formula & space group & system & method & result & experimental value \\
\hline
marcasite FeS$_2$ & Pnnm & uniaxial strain ∥ [001]: +3% & PET-OMAD-S+D3(BJ) (machine-learned potential) & cell volume per atom 12.9 Å³/atom & unstrained FeS2 (Pnnm): volume 13.61 Å³/atom (diffraction) \\
Rb$_2$FeTiO$_4$ & C222$_1$ & - & r2SCAN+U & D$_{calc}$ 3.96 g/cm3 & - \\